First-principles data

Ba2AgO [P21/c] by r2SCAN+rVV10 => energy above hull (E_hull) 86 meV per atom, crystal binding energy relative to isolated atoms 4.07 eV atom⁻¹, total density of states (TDOS) at EF 0.53 per eV per atom, bare Sommerfeld coefficient 4.96 mJ/(mol K²), volumetric mass density 5.55 g/cm^3
HfMnRuRh [F-43m, #216] by r²SCAN => energy above hull (E_hull) 49 meV per atom, crystal binding energy relative to isolated atoms 5.96 eV atom⁻¹, total density of states (TDOS) at EF 0.54 per eV per atom, bare Sommerfeld coefficient 5.08 mJ/(mol K²), volumetric mass density 11.71 g/cm^3, formation enthalpy with spin-orbit coupling -0.631 eV atom⁻¹
Ba4MnSn3O12 [Im-3m] by r2SCAN+U => lattice vibrational entropy at 50 K 28 J/(mol K), lattice vibrational entropy at 100 K 118 J/(mol K), lattice vibrational entropy at 200 K 308 J/(mol K), lattice vibrational entropy at 298 K 460 J/(mol K), lattice vibrational entropy at 600 K 772 J/(mol K), lattice vibrational entropy at 1000 K 1020 J/(mol K)
ThAgSn [P63/mmc, #194] by r²SCAN => energy above hull (E_hull) 0.0 meV per atom, crystal binding energy relative to isolated atoms 4.49 eV atom⁻¹, total density of states (TDOS) at EF 0.54 per eV per atom, bare Sommerfeld coefficient 3.84 mJ/(mol K²), volumetric mass density 9.99 g/cm^3, formation enthalpy with spin-orbit coupling -0.468 eV atom⁻¹
Ba2PdSi [Amm2] by r²SCAN => energy above hull (E_hull) 48 meV per atom, crystal binding energy relative to isolated atoms 3.79 eV atom⁻¹, total density of states (TDOS) at EF 0.46 per eV per atom, bare Sommerfeld coefficient 4.28 mJ/(mol K²), volumetric mass density 5.33 g/cm^3
Co3Ni5 [I-4m2] by PBEsol+DMFT => Sommerfeld coefficient 173.52 mJ/(mol K²)
1T-vanadium(IV) sulfide (VS2) by r2SCAN+rVV10 => energy above hull (E_hull) 27 meV per atom, crystal binding energy relative to isolated atoms 4.73 eV atom⁻¹, total density of states (TDOS) at EF 0.15 per eV per atom, bare Sommerfeld coefficient 1.05 mJ/(mol K²), volumetric mass density 3.62 g/cm^3
cobalt silicofluoride (CoSiF6) [R-3, #148] by r2SCAN+U => lattice vibrational entropy at 50 K 8.8 J/(mol K), lattice vibrational entropy at 100 K 36.0 J/(mol K), lattice vibrational entropy at 200 K 96.8 J/(mol K), lattice vibrational entropy at 298 K 150.4 J/(mol K), lattice vibrational entropy at 600 K 268.8 J/(mol K), lattice vibrational entropy at 1000 K 365.6 J/(mol K)
Hf3Ni8Ga [R3m] by r²SCAN => energy above hull (E_hull) 75 meV per atom, crystal binding energy relative to isolated atoms 5.39 eV atom⁻¹, total density of states (TDOS) at EF 0.64 per eV per atom, bare Sommerfeld coefficient 18.1 mJ/(mol K²), volumetric mass density 11.4 g/cm^3, formation enthalpy with spin-orbit coupling -0.465 eV atom⁻¹
Co5Cu2 [R-3m, #166] by PBEsol+DMFT => Sommerfeld coefficient 81.62 mJ/(mol K²)
CrCo3 [I4/mmm], +1% biaxial strain in the (001) plane, other dimensions held by PBEsol+DMFT => Sommerfeld coefficient 29.256 mJ/(mol K²)
Ni4PdPt3 [I4/mmm, #139] by PBEsol+DMFT => Sommerfeld coefficient 63.640 mJ/(mol K²)
SrIr4SnP2 [P4/mmm] by r²SCAN => energy above hull (E_hull) 60 meV per atom, crystal binding energy relative to isolated atoms 5.69 eV atom⁻¹, total density of states (TDOS) at EF 0.32 per eV per atom, bare Sommerfeld coefficient 6.00 mJ/(mol K²), volumetric mass density 11.64 g/cm^3, formation enthalpy with spin-orbit coupling -0.623 eV atom⁻¹
Co3AgAl3 [I4mm], on the lattice of Co3AgCu3 by PBEsol+DMFT => Sommerfeld coefficient 47.495 mJ/(mol K²)
Mg4CuIn [C2/c, #15] by r²SCAN => energy above hull (E_hull) 26 meV per atom, crystal binding energy relative to isolated atoms 2.28 eV atom⁻¹, total density of states (TDOS) at EF 0.33 per eV per atom, bare Sommerfeld coefficient 4.62 mJ/(mol K²), volumetric mass density 3.68 g/cm^3
Ti2F13 [P-1, #2] by r2SCAN+rVV10 => energy above hull (E_hull) 142 meV per atom, crystal binding energy relative to isolated atoms 3.75 eV atom⁻¹, total density of states (TDOS) at EF 0.53 per eV per atom, bare Sommerfeld coefficient 18.6 mJ/(mol K²), volumetric mass density 2.74 g/cm^3
BaHfSe3 [P63/mmc, #194] by r2SCAN+rVV10 => energy above hull (E_hull) 61 meV per atom, crystal binding energy relative to isolated atoms 5.29 eV atom⁻¹, total density of states (TDOS) at EF 0.016 per eV per atom, bare Sommerfeld coefficient 0.20 mJ/(mol K²), volumetric mass density 6.55 g/cm^3, formation enthalpy with spin-orbit coupling -1.881 eV atom⁻¹
YZrCu [Cmcm] by r²SCAN => energy above hull (E_hull) 96 meV per atom, crystal binding energy relative to isolated atoms 4.63 eV atom⁻¹, total density of states (TDOS) at EF 1.12 per eV per atom, bare Sommerfeld coefficient 7.92 mJ/(mol K²), volumetric mass density 6.15 g/cm^3
Ti5AuGa4 [P4/mmm, #123] by r²SCAN => energy above hull (E_hull) 12 meV per atom, crystal binding energy relative to isolated atoms 4.33 eV atom⁻¹, total density of states (TDOS) at EF 0.61 per eV per atom, bare Sommerfeld coefficient 14.3 mJ/(mol K²), volumetric mass density 7.56 g/cm^3, formation enthalpy with spin-orbit coupling -0.516 eV atom⁻¹
LaPtGa2Al4 [P4/mmm, #123] by r²SCAN => energy above hull (E_hull) 0.0 meV per atom, crystal binding energy relative to isolated atoms 4.50 eV atom⁻¹, total density of states (TDOS) at EF 0.22 per eV per atom, bare Sommerfeld coefficient 4.16 mJ/(mol K²), volumetric mass density 6.39 g/cm^3, formation enthalpy with spin-orbit coupling -0.791 eV atom⁻¹
VFe2Pt8 [C2/m, #12] by r²SCAN => energy above hull (E_hull) 43 meV per atom, crystal binding energy relative to isolated atoms 5.75 eV atom⁻¹, total density of states (TDOS) at EF 0.76 per eV per atom, bare Sommerfeld coefficient 19.6 mJ/(mol K²), volumetric mass density 17.71 g/cm^3, formation enthalpy with spin-orbit coupling -0.331 eV atom⁻¹
amorphous Hf48Ba40Ti12 oxide by r2SCAN+rVV10 (remark: a learned potential made the glass) => vibrational entropy S_vib at room temperature 2.95 k_B per atom, ZPVE 59.0 meV per atom
ZrTaNb6 [Amm2], +3.6% shear strain between [001] and [010] by PBEsol+DMFT => Sommerfeld coefficient 32.152 mJ/(mol K²)
Mn2ZrNbO8 [Cmmm, #65] by r2SCAN+U => energy above hull (E_hull) 86 meV per atom, total density of states (TDOS) at EF 0.15 per eV per atom, bare Sommerfeld coefficient 4.3 mJ/(mol K²), volumetric mass density 5.26 g/cm^3
Nb2PdS4 [C2/m, #12] by PBEsol+DMFT => Sommerfeld coefficient 9.674 mJ/(mol K²)
In2Sn2O5 [P21/c, #14] by PET-MAD, harmonic, at constant volume, on a structure that the potential relaxed and DFT didn't => lattice specific heat Cv at 298 K (harmonic phonons, ML potential) 186.3 J/(mol K)
Ta2Co3Al3 [P4mm] by PBEsol+DMFT => Sommerfeld coefficient 18.264 mJ/(mol K²)
MgFeGa [Cmcm] by PET-OMat, harmonic, on a structure that the potential relaxed and DFT didn't => upper-to-lower edge frequency ratio of the lowest phonon band gap (machine-learning potential, 1 if no gap) 1, MLIP zero-point energy E_ZPE 33.3 meV per atom, MLIP vibrational entropy S_vib at 298 K 93.3 J/(mol K)
Hf5MoN6 [C2/m, #12] by r²SCAN => energy above hull (E_hull) 105 meV per atom, crystal binding energy relative to isolated atoms 7.16 eV atom⁻¹, total density of states (TDOS) at EF 0.37 per eV per atom, bare Sommerfeld coefficient 10.6 mJ/(mol K²), volumetric mass density 13.04 g/cm^3, formation enthalpy with spin-orbit coupling -1.637 eV atom⁻¹
Sc4SiTe3 [P63/mmc, #194], element: Te by r2SCAN+rVV10, harmonic => ratio of the frequencies just above and just below the lowest phonon gap in r2SCAN (1 for a gapless spectrum) 1.13, vibrational zero-point energy at the r²SCAN level 31.6 meV per atom, r2SCAN phonon entropy Sph(298 K) 266.4 J/(mol K), mean vibration frequency of tellurium atoms with the r²SCAN meta-GGA 116 cm⁻¹, ⟨F⟩_Te (r²SCAN) 114 N/m, square root of the one-axis MSD of tellurium atoms at 0 K calculated with the r²SCAN functional 0.0364 Å
VN [P-62m] by PBEsol+DMFT => Sommerfeld coefficient 1.548 mJ/(mol K²); vs measured: VN (B1, Fm-3m): Sommerfeld coefficient 8.6 mJ/(mol K²) (low-temperature specific heat)
tetragonal PdBi2, spin-orbit: if heavy by Eliashberg theory (on r2SCAN's linear response, with PBEsol's spin-orbit correction) => isotropic Eliashberg Tc (r2SCAN, SOC-corrected where applicable) 6.5 K, superconducting transition temperature from anisotropic Eliashberg theory in r2SCAN, including any correction for spin-orbit coupling 6.7 K, λe-ph 1.70, ωln 4.4 meV, r2SCAN electronic specific heat coefficient γ, including any spin-orbit correction 10.04 mJ/(mol K²), London magnetic penetration depth of the defect-free crystal (r2SCAN plus any SOC correction) 67 nm; vs measured: Sommerfeld coefficient 7.56 mJ/(mol K²) (β, single crystal, specific heat); PdBi2 (alpha, monoclinic centrosymmetric, C2/m): electron–phonon coupling constant 0.54 (single crystal, by McMillan's formula, heat capacity with McMillan analysis)